hexagonal Ti3GeN2 (No. 194) by r2SCAN -> (ρλ)_max (worst transport axis) 17.3 ×10⁻¹⁶ Ω m²
tetragonal AgBi2O4 (No. 130) by r2SCAN -> net magnetic moment μ 0.00 μB/atom
Cd2La3In (P4/mmm) by BEEF-vdW (remark: doubtful: it includes the strain energy of another functional's geometry) -> formation enthalpy -0.39 eV per atom
orthorhombic Rh3AuZn4 (No. 47) by r2SCAN -> imaginary part of the dielectric constant due to interband transitions at 3 eV 12, imaginary part of the dielectric constant due to interband transitions at 5 eV 7.2
2H-Ge0.5Si0.5, carriers: holes by a model fitted to full electron-phonon transport (PBEsol, on bands fitted to HSE06's, with spin-orbit coupling) -> highest direction-averaged hole power factor (PF), modeled by a fit to full matrix elements 43 μW/(cm K²)
tetragonal SnPb4CGe4 (No. 119) by r2SCAN -> calculated density 7.294 g/cm^3, mean distance to the closest neighbouring atom 2.607 angstrom, a-axis length 4.302 angstrom, c-axis length 30.75 angstrom, average distance from the Pb site to its 4 nearest neighbors 2.648 angstrom
tetragonal Ta3Au4 (No. 139) by r2SCAN -> unscreened intraband plasma energy 3.36 eV, minimum unscreened ħω_p over polarizations 1.84 eV, lowest plasmon energy 12.85 eV, absorptance averaged over the solar spectrum in the opaque limit 46 %, luminous transmittance of a 10 nm thick film 25 %, hyperbolic spectral bandwidth Δ(ħω) 0.00 eV
a-Sn0.69Ga0.14Si0.11In0.06O1.9 by r2SCAN (remark: a learned potential made the glass) -> static relative permittivity 13.033
LiGaOS (Pmc21) by r2SCAN -> per-atom electron population of the occupied S(3p) states 4.8, occupied S 3p band center relative to the valence band maximum -1.57 eV
hexagonal MnCoGe (P63/mmc), +2.4% biaxial strain in the (10-10) plane, other dimensions held by HSE06 -> net magnetic moment μ 1.63 μB/atom [experimental value: MnCoGe (hexagonal Ni2In-type, P63/mmc): saturation moment per atom 0.9267 μB (literature measurement)]
tetragonal Rh2ZrGa (No. 139) by r2SCAN -> theoretical band gap 0.00 eV
monoclinic Nb4Ni3Rh5 (No. 6), on the lattice of Nb4Co5Ni3 by r2SCAN -> mean density of states in a window of roughly ±0.4 eV centred on E_F 0.914 states/eV per atom
Zn0.3125Cd0.6875S/Ge on Ge(110) by HSE06 with spin–orbit coupling (remark: this method failed a lab check: barrier for electrons) -> electron barrier from Zn0.3125Cd0.6875S into Ge 0.318 eV
trigonal MgSb4Te7 (No. 164), mobile electrons by r2SCAN with spin–orbit coupling (remark: The undoped crystal's own electrons and holes change the coefficient by 10 μV/K or more up to 10¹⁸ per cm³ at 300 K, up to 10¹⁹ at 600 K and up to 10¹⁹ at 900 K, and the second set's often at heavier doping and lower temperature too. Those values hang on the gap, and on giving electrons and holes the same relaxation time. r2SCAN can close a real gap. HSE06 gives these bands a gap of 0.12 eV) -> thermopower at room temperature for a doping level of 1e+18 cm⁻³ -117 μV/K, thermopower at room temperature for a doping level of 1e+19 cm⁻³ -79 μV/K
orthorhombic YZnTe2 (No. 38) by r2SCAN+rVV10 -> unscreened intraband plasma energy 4.13 eV, minimum unscreened ħω_p over polarizations 1.06 eV, lowest plasmon energy 1.32 eV, onset of interband transitions 1.36 eV, width of the transparency window above the plasmon 0.04 eV, absorptance averaged over the solar spectrum in the opaque limit 58 %
cubic ZrIrPdZn (No. 216) by r2SCAN -> reflectivity (450 nm) 42 %, reflectivity (550 nm) 41 %, reflectivity (633 nm) 47 %, reflectivity (650 nm) 49 %
monoclinic Sc6Bi2SbTe3 (No. 12), -3% biaxial strain in the (001) plane by MS1 -> mean density of states in a window of roughly ±0.4 eV centred on E_F 0.505 states/eV per atom
orthorhombic Rb3Ca2Br3Cl4 (No. 71) by r2SCAN+rVV10 -> energy separation between the two highest valence bands 0.10 eV
tetragonal CaPdBN (No. 129), +1% biaxial strain in the (110) plane by HSE06 -> average volume per atom 13.8 Å³ per atom
tetragonal Rb2TeBr4 (No. 139) by r2SCAN -> lowest zone-centre optic mode frequency (negative when imaginary) 27.10 cm⁻¹
NaH (Fm-3m), (110) surface, ending in NaH over NaH by r2SCAN -> surface relaxation Δz of the outer H atoms (relative to the slab center, outward positive) -0.07 angstrom, surface relaxation Δz of the outer Na atoms (relative to the slab center, outward positive) -0.14 angstrom
triclinic BaCu2(PO4)2 (No. 2) by HSE06 -> optical dielectric constant 2.84, RI 1.69, birefringence δ 0.065, normal-incidence reflectivity from ε_∞ 0.065, electronic polarizability 16.5 Å³ per formula unit
interface between Y(0001) and LaOBr(001) by r2SCAN+rVV10 (remark: this method failed a lab check: a work of adhesion's change between two substrates) -> reversible work per unit area to separate the interface into two free surfaces 0.63 J m⁻², W_adh (upper limit 2 × metal surface energy) 0.63 J m⁻², wetting angle 119 deg
triclinic Na2B2O4(OH)4·6H2O (No. 2), hole transport by HSE06 with spin–orbit coupling (remark: The holes are so heavy that they may hop rather than move in bands, which the calculation assumes) -> thermopower at room temperature for a doping level of 1e+18 cm⁻³ 758 μV/K, thermopower at room temperature for a doping level of 1e+19 cm⁻³ 559 μV/K, thermopower at room temperature for a doping level of 1e+20 cm⁻³ 360 μV/K, thermopower at room temperature for a doping level of 1e+21 cm⁻³ 156 μV/K